r²SCAN predicts that strontium zinc oxysulfide (Cmc21) has an atomic volume of 19 Å³ per atom.
HSE12s predicts that YNi2Si2 (P4/nmm) has an atomic volume of 15 Å³ per atom. Experimentally, YNi2Si2 (I4/mmm) has a volume of 14.97 Å³/atom (diffraction).
GGA-PBEsol predicts that Y3Tl (Pm-3m) (+0.75% (111) biaxial strain) has an atomic volume of 28 Å³ per atom.
optPBE-vdW predicts that Mg3Pt4Zn (I4/mmm) has an atomic volume of 16 Å³ per atom.
optB86b-vdW gives Pb3Bi2Se6 (R-3m) an atomic volume of 29 Å³ per atom.
r2SCAN+rVV10 gives Hf3WSe5Te3 (P3m1) an atomic volume of 26 Å³ per atom.
r²SCAN predicts that CaMgLa2O5 (Immm) has an atomic volume of 15 Å³ per atom.
r2SCAN+rVV10 predicts that a random alloy of Bi4Te1.5Se1.5 (R-3m) (remark: HSE06's gap comes out narrower than the semilocal one, so one of them is wrong) has an atomic volume of 33 Å³ per atom.
DFT-LDA predicts that magnesium cyanamide (R-3m) (+1% (0001) biaxial strain) has an atomic volume of 11 Å³ per atom.
GGA-PBEsol gives Mg6CdZn (I4/mmm) an atomic volume of 21 Å³ per atom.
r2SCAN+rVV10 gives Fe4PtPd (F-43m) (+1% strain applied along the [001] axis) an atomic volume of 13 Å³ per atom.
DFT-LDA gives InGaTe (P3m1) (-1% strain applied along the [0001] axis) an atomic volume of 26 Å³ per atom.
r2SCAN+U gives potassium jarosite (KFe3(SO4)2(OH)6) an atomic volume of 10 Å³ per atom.
r2SCAN+rVV10 gives RbAuS2 (P4/mbm) an atomic volume of 26 Å³ per atom.
r²SCAN gives LaLuCu2O2Te2 (P4mm) an atomic volume of 19 Å³ per atom.
EAM (force field) gives CoNi2Cu5 (R3m) an atomic volume of 11 Å³ per atom.